Compound & Space group & System & Method & Incompressibility [GPa] & experiment \\
\hline
double perovskite NaGdMgWO$_{6}$ & - & - & r²SCAN & 139 & - \\
Ga6AlAs7 & R3 & - & r²SCAN & 73 & - \\
GeSe & No. 166 & - & r²SCAN & 23 & GeSe (Pnma): bulk modulus 37.9 GPa \\
galaxite (MnAl$_{2}$O$_{4}$) & - & - & r2SCAN+U & 199 & bulk modulus 200 GPa (single crystal, Brillouin scattering) \\
BaCdO$_{2}$ & No. 62 & - & r²SCAN & 93 & - \\
Ir7Al & Fm-3m & - & r²SCAN & 344 & - \\
Hf$_{2}$Ru$_{3}$In & No. 123 & - & r²SCAN & 199 & - \\
MnNi$_{4}$Ga$_{3}$ & No. 166 & - & r²SCAN & 170 & - \\
full-Heusler Co$_{2}$FeAl & - & - & r²SCAN & 205 & - \\
Sc$_{2}$ZrCo & No. 63 & - & r²SCAN & 78 & - \\
Sc$_{2}$MgZr$_{5}$ & No. 38 & - & r²SCAN & 75 & - \\
HfFeRuSi & No. 216 & - & r²SCAN & 235 & - \\
TaNb$_{5}$ & No. 65 & - & r²SCAN & 179 & - \\
3R-LiTiS$_{2}$ & No. 166 & - & r²SCAN & 66 & - \\
LiAg$_{2}$Ge & No. 225 & - & r²SCAN & 76 & - \\
ordered Mg$_{0.5}$Cd$_{0.5}$CO$_{3}$ & No. 148 & on the lattice of MgFeC2O6 & GGA-PBEsol & 169 & - \\